First-principles data

With DFT-r2SCAN, we obtain for Zr5Te4 in I4/m a volume of 25.4 Å³ per atom. As measured, it has a volume of 24.74 Å³/atom (293 K, diffraction).
With r²SCAN+rVV10, we obtain for S3 Tl2 in Cmc2₁, orthorhombic a volume of 26.0 Å³ per atom.
With r²SCAN+U, we obtain for Ba6 Co5 O15 in P1, triclinic a volume of 14.1 Å³ per atom.
With DFT-r2SCAN, we obtain for a random alloy of Co0.75Ga0.25Pt3 in Pm-3m a volume of 14.6 Å³ per atom.
With vdW-DF-cx, we obtain for F4 Ge1 in I-43m, cubic (at a pressure of 2 GPa) a volume of 14.6 Å³ per atom. In experiments on F4 Ge1 (I-43m) at ambient pressure, the volume is 16.50 Å³/atom (diffraction).
Calculations on SrNiSn2Ge in I4mm with r²SCAN+rVV10 yield a volume of 22.3 Å³ per atom.
Calculations on R-Nb2O5 in C2/m (no spin) with DFT-r2SCAN yield a volume of 14.0 Å³ per atom. In the lab, Nb2O5 (C2/m) shows a volume of 14.64 Å³/atom (diffraction).
With DFT-HSE06, we obtain for O5 Si1 Sr3 in P4/ncc, tetragonal a volume of 14.8 Å³ per atom. As measured, it has a volume of 14.32 Å³/atom (diffraction).
With optB88-vdW, we obtain for C1 Se2 in P4₂/mnm, tetragonal a volume of 30.4 Å³ per atom.
Calculations on Cr2 Si1 in I4/mcm, tetragonal with DFT-r2SCAN yield a volume of 13.5 Å³ per atom.
Calculations on Ca2ZnSn in P4/mmm with DFT-r2SCAN yield a volume of 26.5 Å³ per atom.
Calculations on Al1 N2 Sc1 in P4/mmm, tetragonal (ε_biax = +1.2% in the (001) plane) with DFT-PBEsol yield a volume of 10.1 Å³ per atom.
With DFT-PBEsol, we obtain for K2 O4 P1 Tl1 in Imm2, orthorhombic a volume of 17.1 Å³ per atom.
With DFT-r2SCAN, we obtain for Ga1 In1 P1 Sb1 in Cm, monoclinic a volume of 27.1 Å³ per atom.
With DFT-r2SCAN, we obtain for F3 Li1 in R-3m, rhombohedral a volume of 10.8 Å³ per atom.
With DFT-HSE06, we obtain for Al5 As1 Ga1 N5 in P1, triclinic (ε_biax = -2.4% in the (001) plane) a volume of 11.8 Å³ per atom.
Calculations on Ni2RhP in Cmcm with DFT-r2SCAN yield a volume of 11.5 Å³ per atom.
With DFT-HSE06, we obtain for BaSrLa2N2O2 in R3m (2 + 2 superlattice) a volume of 18.9 Å³ per atom.
With DFT-r2SCAN, we obtain for Ba5 Ga2 Mg1 in I4/mcm, tetragonal a volume of 44.5 Å³ per atom.
With DFT-r2SCAN, we obtain for B2 Fe5 Ge1 in I4/mcm, tetragonal a volume of 10.3 Å³ per atom.
With DFT-r2SCAN, we obtain for La1 Rh1 Y1 in P2₁/c, monoclinic a volume of 30.4 Å³ per atom.
With WC, we obtain for Pt3Ag2 in P-3m1 a volume of 15.7 Å³ per atom.
Calculations on Co1 La3 O1 in Pm-3m, cubic with MACE-MPA-0 (machine-learned potential) yield a volume of 24.5 Å³ per atom.
Calculations on Co5 Hf1 Mo1 Sn1 Zn2 in C2/m, monoclinic with DFT-r2SCAN yield a volume of 13.4 Å³ per atom.